- orthorhombic Mn2Au3Al (#65): r2SCAN net moment 0.00 μB per atom
- orthorhombic dicopper tin trisulfide (#44), at p = 6 GPa: PBEsol lowest optical phonon at the zone centre (negative if imaginary) 55.18 cm⁻¹
- film of hexagonal Ru(0001) on hexagonal GaN(10-10): r²SCAN+rVV10 (remark: this method failed a lab check: work of separation) work of separation 2.60 J/m²
- orthorhombic BiSbTe (#62): HSE06 + spin-orbit coupling undoped conductivity over relaxation time (300 K) 7.1 ×10¹⁸ per Ω m s, undoped conductivity over relaxation time (600 K) 13 ×10¹⁸ per Ω m s, undoped conductivity over relaxation time (900 K) 20 ×10¹⁸ per Ω m s
- hexagonal Ti5GaGe3 (#193): r2SCAN mean Bader charge (Ti) 1.15 e, mean Bader charge (Ga) -0.94 e, mean Bader charge (Ge) -1.60 e
- CsCl-type YIr: SCAN lattice constant a 3.397 Å [expt.: a = 3.4 Å (diffraction)]
- rhombohedral TaWTi2C4 (#160): r2SCAN calculated band gap 0.00 eV
- Mg5Te4Se (P3m1): r²SCAN+rVV10 energy above hull 19 meV/atom, cohesive energy 3.28 eV/atom, density 3.71 g/cm³, formation energy with spin-orbit coupling -1.091 eV/atom
- NaMn3O6 (C2/m), (010) surface, 12.6 Å film: r2SCAN surface electron affinity 4.12 eV
- triclinic InPSeS3 (#1), mobile electrons: HSE06 + spin-orbit coupling Seebeck coefficient at 600 K (doping 1e+18 per cm³) -640 μV/K, Seebeck coefficient at 600 K (doping 1e+19 per cm³) -443 μV/K, Seebeck coefficient at 600 K (doping 1e+20 per cm³) -254 μV/K, Seebeck coefficient at 600 K (doping 1e+21 per cm³) -107 μV/K
- trigonal nickel thiogallate (#164): r²SCAN+rVV10 rms displacement along one axis at 0 K (Ni) 0.045 Å, rms displacement along one axis at 0 K (Ga) 0.043 Å, rms displacement along one axis at 0 K (S) 0.049 Å
- KTlO2 (R-3m): r2SCAN rms displacement along one axis at 0 K (K) 0.056 Å, rms displacement along one axis at 0 K (Tl) 0.031 Å, rms displacement along one axis at 0 K (O) 0.060 Å
- orthorhombic SrPdP (#26): HSE06 calculated band gap 0.57 eV
- Ag8As (I4/mmm): r2SCAN unscreened plasma energy of free electrons 5.07 eV, least unscreened plasma energy over polarisations 4.94 eV, plasmonic quality −ε1/ε2 at 633 nm 1.0, sunlight absorbed by an opaque piece 27 %, daylight through a 10 nm film 31 %, width of hyperbolic range 0.00 eV
- Rh3PtGa4 (I4/mmm): r2SCAN states at the Fermi level 0.55 per eV per atom
- Mg3BeS2Se2 (R3m): HSE06 calculated smallest direct gap 3.571 eV
- Ba2Mg4Te5S (C2): HSE06 calculated band gap 1.56 eV
- orthorhombic Ba2PdGa3 (#25): r2SCAN energy of formation -0.59 eV per atom
- tetragonal Ti2FeIr2CuIn2 (#115): r2SCAN elastic constant (C11) 264 GPa, elastic constant (C12) 103 GPa, elastic constant (C13) 159 GPa, elastic constant (C33) 207 GPa, elastic constant (C44) 80.3 GPa, elastic constant (C66) 28.4 GPa
- tetragonal Ba3In2O6 (#139): AMSET without the carriers' screening of phonons (r²SCAN's bands fitted to HSE06's, with spin-orbit coupling) share of polar phonons in the pure crystal's scattering of holes at 600 K 96 %, ratio of the best axis's peak power factor with holes at 600 K by AMSET to the worst axis's at that doping 596.7, peak power factor with holes at 600 K by AMSET along the best axis 5.7 μW/(cm K²), conductivity with 10¹⁹ holes per cm³ at 600 K by AMSET 5 S/cm, mobility with 10¹⁹ holes per cm³ at 600 K by AMSET 3 cm²/(V s)
- tetragonal V3B2 (#127): r2SCAN rms displacement along one axis at 298 K (V) 0.047 Å, rms displacement along one axis at 298 K (B) 0.060 Å
- orthorhombic GaAl4N5 (#44): SG4 lowest optical phonon at the zone centre (negative if imaginary) 152.4 cm⁻¹, mean electronic relative permittivity 4.898, long-wavelength refractive index (mean over directions) 2.213
- rhombohedral CaMgTe2 (#166): HSE06 complexity factor of the holes in HSE06 1.0, hole mass in HSE06, in the lightest direction 0.39 mₑ, hole mass in HSE06, in the heaviest direction 0.75 mₑ, least vertical distance from the holes' band to the next, near its edge, in HSE06 0.00 eV, assured complexity factor of the holes in HSE06 1.0, assured density-of-states mass of the holes in HSE06 0.59 mₑ
- orthorhombic strontium zirconium trioxide (#62), Sr-site Bi, 1/8 substitution: r2SCAN lattice constant a 5.826 Å, lattice constant b 8.234 Å, lattice constant c 5.831 Å, mean distance from the doped site to its 8 nearest neighbours 2.820 Å, change in volume per atom 0.726 %
- TiPdPtAu (I-4m2): r2SCAN plasma energy 4.2 eV, root mean square Fermi speed 0.54 ×10⁶ m/s, coupling weighted logarithmic mean phonon energy 17 meV, coupling weighted root mean square phonon energy 20 meV, lambda times mean square phonon energy 60 meV², phonon energy below which half of lambda lies 18 meV
- hexagonal ScMnB4 (#191): r2SCAN unscreened plasma energy of free electrons 4.77 eV, least unscreened plasma energy over polarisations 4.37 eV, lowest plasmon 21.98 eV, sunlight absorbed by an opaque piece 47 %, daylight through a 10 nm film 28 %, width of hyperbolic range 0.00 eV
- Ni12Pt3Al (P4/mmm): r2SCAN site moments (Al) -0.04 μB
- tetragonal Ti5Fe3Rh5Sn5 (#119), double counting: fixed, bands: r2scan, kelvin: 600: r²SCAN+DMFT at 600 K with a fixed double counting magnetic ions' share of the states at the poorer edge of the gap by DMFT, taken as 0 if there is no gap or a wide band sets it 0.00 %
- beta-hafnium molybdate (#15), interstitial Mo, in the growth regime where the defect forms most readily: r²SCAN with HSE06 band edges formation energy with Fermi level at valence band top (charge +6) -11.80 eV
- monoclinic yttrium monoaluminate (#11): r2SCAN mean electron mass 0.48 electron masses
- Ta2Be17 (R-3m): r2SCAN bulk modulus 148 GPa
- BaAsF5 (Pbcm): r2SCAN quadrupole coupling size (As) 142 MHz, highest NQR line (As) 71.0 MHz